{"formula": "CuHg(SeO3)2", "sg": "#14", "case": "on the r2SCAN structure", "xc": "r²SCAN0", "theoretical least direct gap [eV]": 5.14}
{"formula": "TmBO3", "sg": "C2/c", "xc": "HSE06", "remark": "4f levels left out", "theoretical least direct gap [eV]": 7.58}
{"formula": "CuMnCr2O6", "sg": "#146", "xc": "HSE06", "theoretical least direct gap [eV]": 2.16}
{"formula": "scheelite-type SrMoO4", "sg": "#88", "xc": "HSE06", "theoretical least direct gap [eV]": 5.25}
{"formula": "LiMoF6", "sg": "C2/m", "xc": "HSE06", "theoretical least direct gap [eV]": 2.20}
{"formula": "Tl2TaBr2Cl4", "sg": "#12", "xc": "HSE06", "theoretical least direct gap [eV]": 1.41}
{"formula": "RbNa2GaO3", "sg": "#63", "xc": "HSE06", "theoretical least direct gap [eV]": 4.31, "theoretical band gap with spin-orbit coupling [eV]": 4.31}
{"formula": "Cd(OH)F", "sg": "#62", "xc": "HSE06+D3", "theoretical least direct gap [eV]": 3.76, "theoretical band gap with spin-orbit coupling [eV]": 3.76, "density [g/cm³]": 5.20, "energy above competing phases [meV/atom]": 36}
{"formula": "SrMoSiO6", "sg": "#163", "xc": "r2SCAN", "theoretical least direct gap [eV]": 2.46}
{"formula": "C6H9BrN2O6P2", "sg": "#2", "xc": "r²SCAN+rVV10", "theoretical least direct gap [eV]": 2.93}
{"formula": "Zn2NiTeO6", "sg": "#15", "xc": "r²SCAN+U", "theoretical least direct gap [eV]": 1.25, "theoretical band gap with spin-orbit coupling [eV]": 1.17}
{"formula": "ZnInF5·7H2O", "sg": "#2", "xc": "HSE06", "theoretical least direct gap [eV]": 6.45, "theoretical band gap with spin-orbit coupling [eV]": 6.45}
{"formula": "Rb2HgNpBr6", "sg": "R-3", "xc": "HSE06", "theoretical least direct gap [eV]": 1.76}
{"formula": "K2CaPuO6", "sg": "#225", "xc": "HSE06", "theoretical least direct gap [eV]": 2.45, "theoretical band gap with spin-orbit coupling [eV]": 2.09, "theoretical least direct gap with spin-orbit coupling [eV]": 2.10}
{"formula": "BaSrInNbO6", "sg": "F-43m", "xc": "HSE06", "theoretical least direct gap [eV]": 5.24, "theoretical band gap with spin-orbit coupling [eV]": 5.17}
{"formula": "Sr2CoTaO6", "sg": "C2/m", "xc": "HSE06", "theoretical least direct gap [eV]": 3.97, "theoretical band gap with spin-orbit coupling [eV]": 3.94}
{"formula": "ordered AgTe1.5S0.5", "sg": "#9", "xc": "HSE06", "theoretical least direct gap [eV]": 0.60, "theoretical band gap with spin-orbit coupling [eV]": 0.32, "theoretical least direct gap with spin-orbit coupling [eV]": 0.55}
{"formula": "K3BaI4", "sg": "#194", "xc": "HSE06", "theoretical least direct gap [eV]": 1.22, "theoretical band gap with spin-orbit coupling [eV]": 0.35}
{"formula": "Na2ZnGeO4", "sg": "#82", "xc": "HSE06", "theoretical least direct gap [eV]": 4.46}
{"formula": "Cs2GaSb2", "sg": "#62", "xc": "HSE06", "theoretical least direct gap [eV]": 1.53, "theoretical band gap with spin-orbit coupling [eV]": 1.50, "theoretical least direct gap with spin-orbit coupling [eV]": 1.51}
{"formula": "C12H8MnN10", "sg": "#2", "xc": "HSE06", "theoretical least direct gap [eV]": 3.14}
{"formula": "ordered In0.5Ga1.5O3", "sg": "#8", "xc": "HSE06", "theoretical least direct gap [eV]": 3.61, "theoretical band gap with spin-orbit coupling [eV]": 3.35, "experiment": "In0.5Ga1.5O3 (alloy): band gap 4.55 eV (film); In0.5Ga1.5O3 (alloy, monoclinic beta-Ga2O3 type (dominant), C2/m): band gap 4.55 eV (film)"}
{"formula": "Pm6UO12", "sg": "R-3", "xc": "HSE06", "remark": "4f levels left out", "theoretical least direct gap [eV]": 3.62, "theoretical band gap with spin-orbit coupling [eV]": 3.44, "theoretical least direct gap with spin-orbit coupling [eV]": 3.47}
{"formula": "elpasolite Cs2NaEuCl6", "xc": "r²SCAN+rVV10", "theoretical least direct gap [eV]": 0.51}